Calculated properties

Formula; Symmetry; Case; Functional; Remark; Result; experiment
Sr₂Al₂O₅; Ima2; Sr interstitial, in the growth that favours it most; r2SCAN with HSE06 band edges; -; formation energy with the Fermi level at midgap 2.83 eV; -
ordered Zr₀.₅Ti₀.₅S₃; Pm; -; r2SCAN+rVV10; -; gravimetric heat capacity at constant volume (298 K) 0.527 kJ/(kg K); -
NiCu₅; Cm; -; r²SCAN; -; "unscreened plasma energy of the conduction electrons 6.58 eV; minimum unscreened plasma energy over polarizations 6.51 eV; quasi-static Q_LSPR (−ε_1/ε_2) at 633 nm 0.78; absorptance averaged over the solar spectrum in the opaque limit 28 %; luminous transmittance of a 10 nm thick film 28 %; energy width ΔE of the hyperbolic window 0.00 eV"; -
α-SrTa₂O₆; -; substitutional K on the Sr site, 1 in 4; HSE06; -; "computed largest E_g near the Fermi energy 2.765 eV; computed ε(lowest unoccupied) − ε(highest occupied) 1.784 eV; net spin magnetization integrated over the cell 1 Bohr magnetons; largest local magnetic moment (spin contribution) 0.765 Bohr magnetons"; undoped SrTa2O6 (Pnma): band gap = 4.4 eV (powder, diffuse-reflection absorption spectroscopy)
LaPtO₄; P1̄; -; HSE06; doubtful: the run may have ended in a false, metastable or unconverged electronic or spin state; mean density of states in a window of roughly ±0.2 eV centred on E_F 0.169 states/eV per atom; -
Ta2NbPd; P4/mmm; -; r²SCAN; -; "shortest Ta–Nb bond length 2.80 angstrom; shortest Ta–Pd bond length 2.84 angstrom"; -
HgCd₂Se₂S; Cmc2₁; -; r2SCAN+rVV10 and r2SCAN; signs depend on the cell's orientation; "piezoelectric charge coefficient d15 -15.0 pC/N; piezoelectric charge coefficient d24 -16.6 pC/N; piezoelectric charge coefficient d31 -5.8 pC/N; piezoelectric charge coefficient d32 -7.0 pC/N; piezoelectric charge coefficient d33 11.4 pC/N"; -
Zn₄P₆N₁₂S; I4̄3m; substitutional C on the N site; r2SCAN with HSE06 band edges; -; "ε(+1/0) − E_v 0.53 eV; E_c − ε(+1/0) 5.29 eV; ε(0/-1) − E_v 2.51 eV; E_c − ε(0/-1) 3.31 eV"; -
Y3Si5ON9; Pbcm; -; r²SCAN; -; energy offset between the first and second valence bands 0.13 eV; -
Mg₃IrO₆; R3̄; -; r²SCAN; -; "C11 247 GPa; C12 99.2 GPa; C13 101 GPa; C33 210 GPa; C44 74.8 GPa; C14 -4.5 GPa"; -
TiNi₄Zn; F4̄3m; -; r²SCAN; metallic, and in good metals electrons carry most of the heat; "Pugh ratio (K/G) 2.23; longitudinal acoustic velocity 6.19 km/s; S-wave velocity V_S 3.28 km/s; average sound velocity 3.66 km/s; Debye temp. 479 K; minimum lattice thermal conductivity 1.4 W/(m·K)"; -
K₅CoO₂Te; P4/mmm; -; r2SCAN+rVV10 shifted to the HSE06 gap; -; "computed onset energy in excess of the band gap E_g 0.00 eV; direct-transition absorption onset at α = 10 × 10⁴ cm⁻¹ 2.61 eV; direct absorption coefficient at 589 nm 0.00 per μm; ideal solar conversion efficiency of a 0.5 micron thick PV cell without phonon-assisted absorption 15.3 %"; -
film of orthorhombic In₄Se₃ (100) on rhombohedral BiI₃ (011̄2); -; -; r2SCAN+rVV10 with HSE06 band edges; -; "VBO (In₄Se₃ relative to BiI₃) 1.07 eV; CBO (In₄Se₃ relative to BiI₃) -0.309 eV"; -
Rb₄Pt₂AsP; Amm2; -; r2SCAN+rVV10; -; DOS at E_F with SOC 0.25 per eV per atom; -
film of tetragonal Sr₄P₂O (101) on trigonal CaMg₂Sb₂ (101̄1); -; -; r2SCAN+rVV10 with HSE06 band edges; -; "VBO (Sr₄P₂O relative to CaMg₂Sb₂) -1.12 eV; CBO (Sr₄P₂O relative to CaMg₂Sb₂) -0.394 eV"; -
Ag2HgSiTe3Se; Cm; Se vacancy, in the growth that favours it most; r2SCAN+rVV10 with HSE06 band edges; further charges may be stable; formation energy with the Fermi level at midgap 0.82 eV; -